Simulation summary

With r2SCAN+rVV10, we obtain for the (010) surface of ordered CaSe$_{0.8}$S$_{0.2}$ (#71) (top layer Ca$_5$Se$_4$S, then Ca$_5$Se$_4$S) an E$_{surf}$ of 0.57 J/m².
Calculations on Ca$_2$MgAg$_5$ (#139) with DFT (r2SCAN) yield a bulk modulus of 56 GPa.
With hybrid DFT (HSE06), we obtain for F substituting for Se in B1 lead monoselenide (remark: further charges may be stable) a (+/0) donor level above the valence band of 0.72 eV and a (+/0) donor level below the conduction band of 0.00 eV.
Calculations on MoO(PO$_4$) (#2) with hybrid DFT (HSE06) yield a calculated energy gap of 2.30 eV.
Calculations on Ba$_3$WO$_6$ (tribarium tungstate) (#14) with DFT (r2SCAN) yield an electron DOS mass m$_{de}$ of 0.90 m_0, a conduction-band effective DOS at 300 K of 2.1e+19 cm⁻³, an energy separation to the next conduction band of 0.00 eV, a m$_h$* of 5.2 m_0, a hole DOS effective mass of 10 m_0 and a N$_v$ at 300 K of 8.3e+20 cm⁻³.
Calculations on GdAgOSe (P4/nmm) with DFT (PBEsol) yield a ΔH$_f$ of -1.99 eV per atom.
Experimentally, BaZrO3 (Pm-3m) has a volume of 14.73 Å³/atom (diffraction). With SevenNet-l3i5 (machine-learned potential), we obtain for BaZrO$_3$ (barium zirconium oxide) (#140) a volume per atom of 15.4 Å³/atom.
Calculations on Nb2Rh5Ga (Pbam) with DFT (r2SCAN) yield a free-carrier plasma energy without interband screening of 1.79 eV, a smallest principal Drude plasma energy ħω_p of 1.55 eV, a ħω of the lowest plasmon of 23.30 eV, a solar absorptance α$_s$ (opaque) of 40 %, a luminous transmittance T$_{lum}$ for a 10 nm thin film of 10 % and a spectral width of the hyperbolic regime of 0.00 eV.